First ionization energy
- cerium: 534 kJ/mol
- strontium: 549 kJ/mol
- dysprosium: 573 kJ/mol
- iodine: 1008 kJ/mol
- tantalum: 728 kJ/mol
- germanium: 762 kJ/mol